{"compound": "sphalerite ZnTe", "method": "PBE+D3", "hole conductivity effective mass (directional harmonic mean) [m_0]": 0.188, "measured": "hole mass = 0.6 m_e (zinc blende, single value)"}
{"compound": "monoclinic GaZnLiSe3", "space_group": "#8", "method": "DFT (r2SCAN)", "computed lowest direct bandgap [eV]": 1.90}
{"compound": "RbTaOCl4", "space_group": "P4", "method": "r2SCAN+rVV10", "enthalpy of formation [eV atom⁻¹]": -2.17}
{"compound": "tetragonal CuTi2", "space_group": "#139", "method": "DFT (r2SCAN)", "D_calc [g/cm3]": 5.80, "decomposition energy (negative if stable) [meV per atom]": -21, "cohesive energy Ec [eV atom⁻¹]": 4.54, "DOS at the Fermi level [per eV per atom]": 0.45}
{"compound": "tetragonal WSrS4", "space_group": "#88", "method": "PET-OMAD-S (machine-learned potential)", "volume [Å³/atom]": 25.1}
{"compound": "trigonal Cu3TlS2", "space_group": "#164", "method": "r2SCAN+rVV10", "enthalpy of formation [eV atom⁻¹]": -0.24, "measured": "Cu3TlS2 (C2/m): formation enthalpy = -159.2 kJ/mol, or -0.275 eV/atom (298 K, EMF)"}
{"compound": "Th3Si4", "space_group": "P-4m2", "method": "DFT (r2SCAN)", "volume [Å³/atom]": 22.7}
{"compound": "delafossite CuInO2", "space_group": "R-3m", "method": "PET-OMAD-S (machine-learned potential)", "single-crystal elastic constant C44 [GPa]": 13.16, "Poisson's ratio (Hill)": 0.385, "aggregate compressional wave velocity VP [km s⁻¹]": 5.246, "polycrystalline shear wave velocity [km s⁻¹]": 2.268, "Debye temperature from elastic wave velocities [K]": 319.2}
{"compound": "MgPdBe4", "space_group": "F-43m", "method": "r2SCAN+rVV10", "volume [Å³/atom]": 10.3}
{"compound": "tetragonal PtHfSi", "space_group": "#129", "method": "DFT (r2SCAN)", "volume [Å³/atom]": 16.5, "measured": "PtHfSi (Pnma): volume = 15.91 Å³/atom (diffraction)"}
{"compound": "monoclinic Au2P3", "space_group": "#12", "method": "DFT (r2SCAN)", "D_calc [g/cm3]": 8.42, "cohesive energy Ec [eV atom⁻¹]": 3.57, "DOS at the Fermi level [per eV per atom]": 0.02}
{"compound": "orthorhombic InMgBr3", "space_group": "#63", "method": "r2SCAN+rVV10", "computed Kane parameter Ep for the transition across the lowest direct bandgap [eV]": 0.00}
{"compound": "Bi2Se3", "system": "sheet, 180°-twisted bilayer, Se-on-Bi stacking", "method": "PET-OMat-S+D3(BJ) (machine-learned potential)", "adhesion energy between the two layers [J/m2]": 0.334}
{"compound": "rhombohedral SnZrPb2O6", "space_group": "#146", "method": "r2SCANh", "computed lowest direct bandgap [eV]": 4.10, "D_calc [g/cm3]": 8.55}
{"compound": "rhombohedral Mo3Zn2O8", "space_group": "#160", "system": "without spin polarization", "method": "DFT (r2SCAN)", "computed lowest direct bandgap [eV]": 1.35, "measured": "Mo3Zn2O8 (P63mc): smallest direct gap = 1.9 eV (single crystal, photoelectrochemical photocurrent spectrum)"}
{"compound": "antifluorite Rb2Se", "space_group": "#225", "system": "ε_biax = -1.2% in the (001) plane", "method": "GLLB-SC", "remark": "doubtful", "hole conductivity effective mass (directional harmonic mean) [m_0]": 3.108}